Computed values

MnRh2ZnSb in P3m1 was studied in r²SCAN (remark: the magnetic order is undecided), where its maximum atomic magnetic moment μ$_{max}$ equals 3.98 Bohr magnetons, its saturation magnetisation μ_0M_s equals 0.56 T, its magnitude of the spin polarization at the Fermi level equals 7 % and its magnetic energy difference ΔE = E$_{other}$ − E$_{FM}$ (lowest-energy other order) equals 3 meV per magnetic atom.
FeCo$_{4}$Ni in P$\bar{6}$, hexagonal was studied in r²SCAN, where its maximum atomic magnetic moment μ$_{max}$ equals 2.87 Bohr magnetons, its saturation magnetisation μ_0M_s equals 1.87 T, its magnitude of the spin polarization at the Fermi level equals 74 % and its magnetic energy difference ΔE = E$_{other}$ − E$_{FM}$ (lowest-energy other order) equals 125 meV per magnetic atom.
Within r²SCAN, Ru$_{2}$SiO$_{6}$ in P2$_{1}$, monoclinic is found to have a maximum atomic magnetic moment μ$_{max}$ of 0.79 Bohr magnetons.
Within r²SCAN, Co$_{2}$CuGe$_{2}$ in Pmma, orthorhombic is found to have a maximum atomic magnetic moment μ$_{max}$ of 0.76 Bohr magnetons, a saturation magnetisation μ_0M_s of 0.16 T, a magnitude of the spin polarization at the Fermi level of 0.00 % and a magnetic energy difference ΔE = E$_{other}$ − E$_{FM}$ (lowest-energy other order) of 8 meV per magnetic atom.
Within r²SCAN, Mn2Rh in I4/mmm is found to have a maximum atomic magnetic moment μ$_{max}$ of 3.80 Bohr magnetons, a saturation magnetisation μ_0M_s of 0.00 T, a magnitude of the spin polarization at the Fermi level of 0.00 % and a magnetic energy difference ΔE = E$_{other}$ − E$_{FM}$ (lowest-energy other order) of -275.5 meV per magnetic atom.
Within r²SCAN+U+rVV10, CuRe$_{2}$O$_{8}$ in P$\bar{1}$, triclinic (remark: the magnetic order is undecided) is found to have a maximum atomic magnetic moment μ$_{max}$ of 0.77 Bohr magnetons, a saturation magnetisation μ_0M_s of 0.07 T and a magnetic energy difference ΔE = E$_{other}$ − E$_{FM}$ (lowest-energy other order) of 0.0 meV per magnetic atom. In experiments on CuRe2O8 (C2/m), the saturation moment per atom is 0.09091 μB (powder, 2 K, VSM M-H curve to 9 T).
FeNiB2 in I41md was studied in r²SCAN, where its maximum atomic magnetic moment μ$_{max}$ equals 2.03 Bohr magnetons, its saturation magnetisation μ_0M_s equals 0.00 T, its magnitude of the spin polarization at the Fermi level equals 0.00 % and its magnetic energy difference ΔE = E$_{other}$ − E$_{FM}$ (lowest-energy other order) equals -59 meV per magnetic atom.
Cr9Te in P4/nmm was studied in r²SCAN+rVV10 (remark: the magnetic order is undecided), where its maximum atomic magnetic moment μ$_{max}$ equals 2.97 Bohr magnetons, its saturation magnetisation μ_0M_s equals 0.30 T and its magnitude of the spin polarization at the Fermi level equals 44 %.
Within r²SCAN+U, CuCoB2O5 in P21/c is found to have a maximum atomic magnetic moment μ$_{max}$ of 2.57 Bohr magnetons, a saturation magnetisation μ_0M_s of 0.00 T and a magnetic energy difference ΔE = E$_{other}$ − E$_{FM}$ (lowest-energy other order) of -13 meV per magnetic atom.
Within r²SCAN+rVV10, CoNi$_{2}$Zn$_{2}$P$_{2}$S$_{2}$ in R$\bar{3}$m, rhombohedral (remark: the magnetic order is undecided) is found to have a maximum atomic magnetic moment μ$_{max}$ of 1.05 Bohr magnetons, a saturation magnetisation μ_0M_s of 0.12 T, a magnitude of the spin polarization at the Fermi level of 4 % and a magnetic energy difference ΔE = E$_{other}$ − E$_{FM}$ (lowest-energy other order) of 0.0 meV per magnetic atom.
Within r²SCAN, Cr$_{2}$Si in P4$_{2}$/mmc, tetragonal is found to have a maximum atomic magnetic moment μ$_{max}$ of 1.44 Bohr magnetons, a saturation magnetisation μ_0M_s of 0.00 T, a magnitude of the spin polarization at the Fermi level of 0.00 % and a magnetic energy difference ΔE = E$_{other}$ − E$_{FM}$ (lowest-energy other order) of -22 meV per magnetic atom.
Within r²SCAN, pyrochlore Mn$_{2}$Sc$_{2}$O$_{7}$ is found to have a maximum atomic magnetic moment μ$_{max}$ of 2.54 Bohr magnetons, a saturation magnetisation μ_0M_s of 0.64 T and a magnetic energy difference ΔE = E$_{other}$ − E$_{FM}$ (lowest-energy other order) of 1 meV per magnetic atom.
Within r²SCAN, Co$_{2}$FeSi in Fm$\bar{3}$m, cubic is found to have a maximum atomic magnetic moment μ$_{max}$ of 3.10 Bohr magnetons, a saturation magnetisation μ_0M_s of 1.588 T and a magnitude of the spin polarization at the Fermi level of 70 %. As measured, it has an ordered moment of 2.6 μB (L2_1 full Heusler, for Fe, 300 K, XMCD at L2) and a saturation magnetisation of 1.546 T (bulk).
Li$_{2}$FeF$_{4}$ in Pmmm, orthorhombic was studied in r²SCAN+U, where its maximum atomic magnetic moment μ$_{max}$ equals 3.40 Bohr magnetons, its saturation magnetisation μ_0M_s equals 0.00 T and its magnetic energy difference ΔE = E$_{other}$ − E$_{FM}$ (lowest-energy other order) equals -4 meV per magnetic atom.
Within r²SCAN, LaNb2O6 in Pnma (remark: the magnetic order is undecided) is found to have a maximum atomic magnetic moment μ$_{max}$ of 0.20 Bohr magnetons, a saturation magnetisation μ_0M_s of 0.00 T, a magnitude of the spin polarization at the Fermi level of 0.00 % and a magnetic energy difference ΔE = E$_{other}$ − E$_{FM}$ (lowest-energy other order) of -6 meV per magnetic atom.
Within r²SCAN, GdIn2O4 in Cm (remark: the magnetic order is undecided) is found to have a maximum atomic magnetic moment μ$_{max}$ of 6.87 Bohr magnetons, a saturation magnetisation μ_0M_s of 0.26 T, a magnitude of the spin polarization at the Fermi level of 1 % and a magnetic energy difference ΔE = E$_{other}$ − E$_{FM}$ (lowest-energy other order) of -3 meV per magnetic atom.
Within r²SCAN, Sr$_{3}$MnO$_{4}$ in Pmmm, orthorhombic (remark: the magnetic order is undecided) is found to have a maximum atomic magnetic moment μ$_{max}$ of 2.60 Bohr magnetons, a saturation magnetisation μ_0M_s of 0.00 T, a magnitude of the spin polarization at the Fermi level of 0.00 % and a magnetic energy difference ΔE = E$_{other}$ − E$_{FM}$ (lowest-energy other order) of -1 meV per magnetic atom.
La$_{2}$NiO$_{5}$ in P2$_{1}$, monoclinic was studied in r²SCAN+U (remark: the magnetic order is undecided), where its maximum atomic magnetic moment μ$_{max}$ equals 1.26 Bohr magnetons, its saturation magnetisation μ_0M_s equals 0.00 T, its magnitude of the spin polarization at the Fermi level equals 0.00 % and its magnetic energy difference ΔE = E$_{other}$ − E$_{FM}$ (lowest-energy other order) equals -3 meV per magnetic atom.
Within r²SCAN, Sr$_{7}$Ru$_{3}$O$_{13}$ in P4/mmm, tetragonal (remark: the magnetic order is undecided) is found to have a maximum atomic magnetic moment μ$_{max}$ of 1.09 Bohr magnetons, a saturation magnetisation μ_0M_s of 0.22 T, a magnitude of the spin polarization at the Fermi level of 99 % and a magnetic energy difference ΔE = E$_{other}$ − E$_{FM}$ (lowest-energy other order) of 0.0 meV per magnetic atom.
Within r²SCAN, CuFeO(AsO$_{4}$) in C2/c, monoclinic is found to have a maximum atomic magnetic moment μ$_{max}$ of 3.89 Bohr magnetons, a saturation magnetisation μ_0M_s of 0.00 T and a magnetic energy difference ΔE = E$_{other}$ − E$_{FM}$ (lowest-energy other order) of -73 meV per magnetic atom.
Within r²SCAN+rVV10, Nb$_{3}$SbS$_{6}$ in R3m, rhombohedral (remark: the magnetic order is undecided) is found to have a maximum atomic magnetic moment μ$_{max}$ of 0.09 Bohr magnetons, a saturation magnetisation μ_0M_s of 0.01 T, a magnitude of the spin polarization at the Fermi level of 6 % and a magnetic energy difference ΔE = E$_{other}$ − E$_{FM}$ (lowest-energy other order) of 3 meV per magnetic atom.
Within r²SCAN, Ba$_{2}$Sr$_{3}$Pd in Cmcm, orthorhombic is found to have a maximum atomic magnetic moment μ$_{max}$ of 0.05 Bohr magnetons, a saturation magnetisation μ_0M_s of 0.00 T, a magnitude of the spin polarization at the Fermi level of 0.00 % and a magnetic energy difference ΔE = E$_{other}$ − E$_{FM}$ (lowest-energy other order) of -12 meV per magnetic atom.
Li$_{3}$Mn$_{4}$N$_{4}$ in I$\bar{4}$2m, tetragonal was studied in r²SCAN, where its maximum atomic magnetic moment μ$_{max}$ equals 3.75 Bohr magnetons, its saturation magnetisation μ_0M_s equals 0.10 T, its magnitude of the spin polarization at the Fermi level equals 83 % and its magnetic energy difference ΔE = E$_{other}$ − E$_{FM}$ (lowest-energy other order) equals -329 meV per magnetic atom.
Within r²SCAN, rhombohedral PrCo12B6 in R-3m (remark: 4f moments left out) is found to have a maximum atomic magnetic moment μ$_{max}$ of 1.35 Bohr magnetons, a saturation magnetisation μ_0M_s of 0.59 T, a magnitude of the spin polarization at the Fermi level of 27 % and a magnetic energy difference ΔE = E$_{other}$ − E$_{FM}$ (lowest-energy other order) of 22 meV per magnetic atom. In experiments on it, the saturation moment per atom is 0.442 μB (SrNi12B6 type, 4.2 K).
Within r²SCAN+U, MnFeF$_{6}$ in C2/c, monoclinic is found to have a maximum atomic magnetic moment μ$_{max}$ of 4.04 Bohr magnetons, a saturation magnetisation μ_0M_s of 0.00 T and a magnetic energy difference ΔE = E$_{other}$ − E$_{FM}$ (lowest-energy other order) of -46 meV per magnetic atom.
Within r²SCAN, WMnB in Cmcm, orthorhombic is found to have a maximum atomic magnetic moment μ$_{max}$ of 3.33 Bohr magnetons, a saturation magnetisation μ_0M_s of 0.00 T, a magnitude of the spin polarization at the Fermi level of 0.00 % and a magnetic energy difference ΔE = E$_{other}$ − E$_{FM}$ (lowest-energy other order) of -73 meV per magnetic atom.
Within r²SCAN+U, CuO in C2/c, monoclinic is found to have a maximum atomic magnetic moment μ$_{max}$ of 0.65 Bohr magnetons, a saturation magnetisation μ_0M_s of 0.00 T and a magnetic energy difference ΔE = E$_{other}$ − E$_{FM}$ (lowest-energy other order) of -68 meV per magnetic atom. In experiments on CuO (phase not stated), the ordered moment is 0.68 μB (for Cu, very low temperature).
VCoOs in P6$_{3}$/mmc, hexagonal was studied in r²SCAN, where its maximum atomic magnetic moment μ$_{max}$ equals 0.67 Bohr magnetons, its saturation magnetisation μ_0M_s equals 0.00 T, its magnitude of the spin polarization at the Fermi level equals 0.00 % and its magnetic energy difference ΔE = E$_{other}$ − E$_{FM}$ (lowest-energy other order) equals -6 meV per magnetic atom.
Within r²SCAN+U, Mn15SnO4F24 in Cm (remark: the magnetic order is undecided) is found to have a maximum atomic magnetic moment μ$_{max}$ of 4.21 Bohr magnetons, a saturation magnetisation μ_0M_s of 0.11 T and a magnetic energy difference ΔE = E$_{other}$ − E$_{FM}$ (lowest-energy other order) of -21 meV per magnetic atom.
Within r²SCAN+U, Cu$_{2}$NiSiO$_{5}$ in C2/m, monoclinic is found to have a maximum atomic magnetic moment μ$_{max}$ of 1.71 Bohr magnetons, a saturation magnetisation μ_0M_s of 0.00 T and a magnetic energy difference ΔE = E$_{other}$ − E$_{FM}$ (lowest-energy other order) of -5.6 meV per magnetic atom.
FeO$_{3}$ in Pm$\bar{3}$m, cubic was studied in r²SCAN, where its maximum atomic magnetic moment μ$_{max}$ equals 2.08 Bohr magnetons, its saturation magnetisation μ_0M_s equals 1.12 T, its magnitude of the spin polarization at the Fermi level equals 57 % and its magnetic energy difference ΔE = E$_{other}$ − E$_{FM}$ (lowest-energy other order) equals 78 meV per magnetic atom.
Within r²SCAN, YCo$_{3}$Ti$_{2}$N$_{4}$ in C2/m, monoclinic (remark: the magnetic order is undecided) is found to have a maximum atomic magnetic moment μ$_{max}$ of 2.10 Bohr magnetons, a saturation magnetisation μ_0M_s of 0.51 T and a magnitude of the spin polarization at the Fermi level of 36 %.